DFT results

Calculations on CsNaZrI6 (P312) with hybrid DFT (HSE06) yield a computed bandgap energy of 3.03 eV.
Calculations on GaLi3O5Si (Pna2_1) with DFT (r2SCAN) yield a computed bandgap energy of 4.55 eV.
Calculations on Cd3MgTe4 (R3m) with hybrid DFT (HSE06) yield a computed bandgap energy of 1.86 eV.
Calculations on Mg3NSb (P6_3/mmc) with hybrid DFT (HSE06) yield a computed bandgap energy of 0.00 eV. When Mg3NSb (Pm-3m) is measured, the smallest direct gap is 1.3 eV (film, 295 K, optical absorption onset).
Calculations on O5SeTi (Pnma) with hybrid DFT (HSE06) yield a computed bandgap energy of 5.06 eV.
With HSE06@PBE, we obtain for P2Pd3S8 (P-3m1) a computed bandgap energy of 2.54 eV. Experimentally, P2Pd3S8 (P-3m1) has a band gap of 2.0 eV (trigonal layered kagome, single crystal, optical transmittance).
With HSE06@PBE, we obtain for 2H-CSi (-1.5% equibiaxial strain in (0001)) a computed bandgap energy of 3.00 eV. As measured, unstrained CSi (2H, P63mc) has a band gap of 3.2 eV.
With TASK, we obtain for Zn2STe (P-4m2) (+2.4% biaxial strain in the (001) plane) a computed bandgap energy of 2.33 eV. In the lab, unstrained ZnS0.5Te0.5 (alloy) shows a band gap of 2.36 eV.
Calculations on cubic BaF2 (Fm-3m) (P = 2 GPa) with GW (G0W0 from PBEsol) yield a computed bandgap energy of 9.88 eV. Measurements on BaF2 (Fm-3m) at ambient pressure find a band gap of 10.5 eV.
Calculations on fluorite-type H2La ((001)-plane biaxial strain: +3%, cell clamped out of plane) with DFT (PBE) yield a computed bandgap energy of 0.00 eV. Experimentally, unstrained H2La (Fm-3m) has a band gap of 0 eV (a metal, no gap).
Calculations on cubic F6GeRb2 (Fm-3m) (in the Rb2PdF6 lattice) with GW (G0W0 from PBE) yield a computed bandgap energy of 10.66 eV.
With DFT-LDA, we obtain for AgAlCu (F-43m) (in the RuCuAl lattice) a computed bandgap energy of 0.00 eV.
Calculations on A15 RhV3 with DFT-LDA yield a computed bandgap energy of 0.00 eV. When it is measured, the band gap is 0 eV (A15, a metal, no gap).
Calculations on B2BiO6Y (R32) with hybrid DFT (HSE06) yield a computed bandgap energy of 5.14 eV.
With optB88-vdW, we obtain for graphite (C) (P6_3/mmc) (-1% equibiaxial strain in (0001)) a computed bandgap energy of 0.00 eV. Experiment gives unstrained C (graphite, P63/mmc) a band gap of 0.0 eV (0 K).
Calculations on N3Na (R-3m) with mBJ yield a computed bandgap energy of 5.39 eV.
With TPSS, we obtain for AsIn3PSb (Imm2) a computed bandgap energy of 0.00 eV.
With r²SCAN+rVV10, we obtain for rhombohedral GeI3Rb (R3m) a computed bandgap energy of 0.74 eV.
With DFT (r2SCAN), we obtain for an ultrathin sheet of GaInSSe (strained +1% along both in-plane axes) a computed bandgap energy of 1.93 eV.
With GW (G0W0 from PBE), we obtain for zinc-blende AsGa (F-43m) a computed bandgap energy of 1.31 eV. When it is measured, the band gap is 1.42 eV (zincblende, 300 K, spectroscopic ellipsometry).
Calculations on Zn2(BO3)(OH) (P21) with hybrid DFT (HSE06) yield a computed bandgap energy of 5.03 eV. In the lab, it shows a band gap of 5.33 eV (powder, 295 K, diffuse reflectance).
With DFT (PBE), we obtain for CuPt-ordered In2PAs (R3m) (-1% biaxial strain in the (0001) plane) (remark: doubtful: the gap is so narrow that the bands may be crossed or inverted) a computed bandgap energy of 0.13 eV.
Calculations on alpha-Sn (Fd-3m) (+1% equibiaxial strain in (001)) with DFT (PBE) yield a computed bandgap energy of 0.00 eV. Measurements on unstrained Sn (α, Fd-3m) find a band gap of 0.0 eV (0 K).
With hybrid DFT (HSE06), we obtain for AgCs3SeTe (R3c) a computed bandgap energy of 2.69 eV.